DFT results

Crystal, Space group, System, Theory, Remark, Result, lab value
KAgF5, "C2/m, #12", -, DFT (r2SCAN), -, mean Bader charge (K) 0.92 e; mean Bader charge (Ag) 1.80 e; mean Bader charge (F) -0.54 e, -
Cu5O2(SeO3)2Cl2, "P21/c, #14", -, hybrid DFT (HSE06), -, computed band gap 3.0 eV, -
Ir2Si3Te3, "R-3, #148", -, r2SCAN+rVV10, -, energy of formation -0.4 eV per atom, -
Ga4Te3, "Pnnm, #58", -, r2SCAN+rVV10, -, elastic constant (C44) 41.6 GPa; elastic constant (C55) 25.6 GPa; elastic constant (C66) 23.8 GPa, -
SrMg6Al2, "P4/mmm, #123", (001) in-plane biaxial strain of -0.75%, TM, -, volume 23 Å³ per atom, -
Fe3Ni12Si, "P4/mmm, #123", -, DFT (r2SCAN), -, "electrons per atom (filled shells, Fe 3d) 6.6; band centre from the Fermi level (filled shells, Fe 3d) -3.86 eV; electrons per atom (filled shells, Ni 3d) 8.8; band centre from the Fermi level (filled shells, Ni 3d) -2.47 eV; electrons per atom (filled shells, Si 3p) 3.1; band centre from the Fermi level (filled shells, Si 3p) -5.17 eV", -
solid hydrogen peroxide (HO), -, at 4 GPa, MACE-MPA-0+D3(BJ) (machine-learned potential), -, volume 7 Å³ per atom, HO (P41212) at ambient pressure: volume 8.24 Å³/atom (diffraction)
Ga4In3N7, R3m, -, hybrid DFT (HSE06), -, volume 13 Å³ per atom, -
1T-lithium titanium disulfide, "P-3m1, #164", -, r2SCAN + spin-orbit coupling, -, "orbital moments (spins along c, Ti) -0.011 μB; orbital moments (spins along a, Ti) -0.014 μB", -
"film of cubic MgS(100) on spinel MgSc2S4(100), coincidence cell 3", -, -, r2SCAN+rVV10 with HSE06 band edges, -, valence offset (film less substrate) 0.873 eV; conduction offset (film less substrate) 2.10 eV, -
TaMnCo2, "Fm-3m, #225", -, DFT (PBEsol), -, elastic Debye temperature 392.2 K, -
hexagonal monocalcium aluminate, -, -, GW (G0W0@r2SCAN), -, computed band gap 7.3 eV, -
Heusler Ni2ZrIn, "Fm-3m, #225", -, DFT (r2SCAN), -, colour CIELAB (L*) 71; colour CIELAB (a*) 6; colour CIELAB (b*) -2; colour CIELAB (C*) 7, -
CsRb2F3, "Immm, #71", -, DFT (r2SCAN), -, distance to the next valence band 0.05 eV, -
SrPt, "Pnma, #62", -, DFT (r2SCAN), -, reflectance (450 nm) 44 %; reflectance (550 nm) 43 %; reflectance (633 nm) 46 %; reflectance (650 nm) 46 %, -
ABW-type RbAlSiO4, -, -, hybrid DFT (HSE06), -, computed least direct gap 6.25 eV; computed band gap with spin-orbit coupling 6.25 eV, -
MgGa2SiSb4, "I-42m, #121", -, PET-OMat-S+D3(BJ) (machine-learned potential), without LO-TO splitting, top optical phonon 336 cm⁻¹, -
film of orthorhombic LaYO3(100) on hexagonal WN(10-10), -, -, r2SCAN+rVV10, an idealized interface; this method failed its lab check, inverse interface capacitance with frozen ions 1.5 m²/F; added equivalent oxide thickness with frozen ions 0.5 Å, -
Ti4Ga5, "I4/mmm, #139", -, anisotropic Eliashberg theory in r2SCAN, -, "superconducting temperature by anisotropic Eliashberg theory in r2SCAN, with any correction for spin-orbit coupling 2.2 K", -
ordered GaMo0.5W0.5O4F, "P-4m2, #115", +1.6% uniaxial strain parallel to [100], hybrid DFT (HSE06), -, volume 13 Å³ per atom, -
MgRhAl5, "P4/mmm, #123", -, DFT (r2SCAN), -, computed band gap 0.0 eV, -
TlCrHfSe4, P2/m, -, r2SCAN+rVV10, -, field gradient Vzz (Hf) 3.16 ×10²¹ V/m²; field gradient's asymmetry (Hf) 0.26; quadrupole coupling size (Hf) 258 MHz; highest NQR line (Hf) 54.8 MHz, -
CaMn2Bi2, "P-3m1, #164", -, r2SCAN+rVV10, -, isochoric specific heat at 298 K 0.213 J/(g K), -
Li3AlGeO5, "Pna21, #33", -, DFT (r2SCAN), -, "electrons per atom (filled shells, O 2p) 5.2; band centre from the valence band top (filled shells, O 2p) -1.94 eV", -
La3Bi2Te, Immm, "neutral Te interstitial, 30-atom cell", r2SCAN+SOC, -, density of states within about 0.4 eV of the Fermi level 0.340 states/eV per atom, -
K2LiSbO4, I-4, -, DFT (r2SCAN), -, mean Bader charge (K) 0.85 e; mean Bader charge (Li) 0.90 e; mean Bader charge (Sb) 2.74 e; mean Bader charge (O) -1.33 e, -
Li2SrNpSe4, "P2/m, #10", -, DFT (r2SCAN), -, "sizes of spin moments (with spin-orbit coupling, Np) 2.91 μB", -
C11H12FIN4O3, "P1, #1", -, r2SCAN+rVV10, -, energy of formation -0.3 eV per atom, -
monoclinic hafnium oxide, -, complex formed by a hydrogen interstitial and a hafnium vacancy, PBE0, the host may rearrange around v_Hf–H_i(+1); the host may rearrange around v_Hf(0), binding energy (positive if they attract) (v_Hf(0) + H_i(+1) → v_Hf–H_i(+1)) 0.85 eV, -
Ba2H3At, "P-3m1, #164", -, r2SCAN shifted to the HSE06 gap, -, onset of direct absorption at 1 per μm 3.38 eV; computed onset above band gap 0.29 eV; onset of direct absorption at 10 per μm 3.66 eV; direct absorption at 589 nm 0.00 per μm; efficiency of an ideal solar cell 0.5 μm thick by direct absorption 1.6 %, -
Ca2LaTaO6, "Pc, #7", -, DFT (r2SCAN), signs depend on the cell's orientation, ions' part of the Pockels coefficient (r23) -2.31 pm/V; ions' part of the Pockels coefficient (r42) -2.17 pm/V; ions' part of the Pockels coefficient (r51) 2.27 pm/V; ions' part of the Pockels coefficient (r13) 2.02 pm/V; ions' part of the Pockels coefficient (r11) -1.67 pm/V; ions' part of the Pockels coefficient (r31) 1.61 pm/V, -
Ti5Se4, "I4/m, #87", -, DFT (r2SCAN), -, nearest neighbours (Ti–Se) 2.60 Å, -